Simulation summary

crystal; space group; experimental value; theory; remark; bulk modulus [GPa]
HgLiPS4; I-4; -; PET-MAD-S 1.6+D3(BJ) (machine-learned potential); -; 29
ZrPtSi3; P2/m; -; r²SCAN; -; 156
AuV2; C2/m; -; PBEsol; -; 191
Ag5Cu3; I4mm; -; PET-MAD-S 1.6 (machine-learned potential); -; 101
Cr2Ni3O24P6Sb; R3; -; r²SCAN+U; -; 140
LaO4Sc2; Cmcm; -; r²SCAN; -; 171
In2AsP; P-4m2; -; r²SCAN+rVV10; -; 65
CsGe6Te6Ti6; Fmmm; -; r²SCAN; -; 33
Ga2Rh2Sr; Fddd; -; r²SCAN; -; 87
LaAlO3; Cmcm; LaAlO3 (rhombohedral perovskite, R-3c): bulk modulus = 177 GPa (XRD); r²SCAN; -; 120
H2S3Si2; P-421c; -; r²SCAN+D4; -; 11
GeSSeSn; R3m; -; PBEsol; doubtful: it relaxed to a cell whose proportions differ from the given one's by over 8%; 50